| Compound | Space group | Method | Volume [Å³ per atom] | experiment |
|---|---|---|---|---|
| ZnBeO2 | I-42d | DFT-r2SCAN | 9.0 | - |
| C15 LaRu2 | Fd-3m | DFT-PBEsol | 18.3 | volume 19.10 Å³/atom (diffraction) |
| monoclinic La3B2 | Pm | DFT-r2SCAN | 26.4 | - |
| monoclinic Pr2NiZrO6 | P21/c | r²SCAN+U | 13.0 | - |